DFT results

Compound & Space group & Case & Theory & Remark & Volume [Å³/atom] & expt. \\
\hline
1T-TiS$_2$ & - & -2% uniaxial strain along [11-20] & rVV10 & - & 19.3 & unstrained TiS2 (P-3m1): volume = 18.96 Å³/atom (diffraction) \\
K$_2$Li$_2$PtO$_4$ & C2/m & +0.5% uniaxial strain along [001] & PBEsol & - & 12.0 & - \\
Ag$_2$PbSiO$_4$ & I-4 & at 8 GPa & PBEsol & - & 13.2 & - \\
Ca$_2$TiIr$_3$ & P6$_3$/mmc & - & r2SCAN & - & 18.1 & - \\
TlAuPSe$_2$S & C2/m & - & r2SCAN+rVV10 & - & 25.3 & - \\
RbFe$_2$Se$_3$ & Cmcm & - & r2SCAN+rVV10 & - & 25.9 & - \\
In$_2$GeTe & I-42d & - & r2SCAN+rVV10 & - & 32.2 & - \\
zinc-blende InP & F-43m & - & AM05 & - & 25.5 & volume = 25.03 Å³/atom (diffraction) \\
BaIn & Cmcm & - & r2SCAN & doubtful: it relaxed to a cell whose proportions differ from the given one's by over 8% & 41.1 & - \\
CsBe$_4$As$_3$ & P4/mmm & +3% uniaxial strain along [001] & PBEsol+D3 & - & 18.3 & - \\
Li3TbBi2S6 & C2/m & - & r2SCAN & - & 21.2 & - \\
CaRh$_3$Sn$_2$ & P6/mmm & - & r2SCAN & - & 19.7 & - \\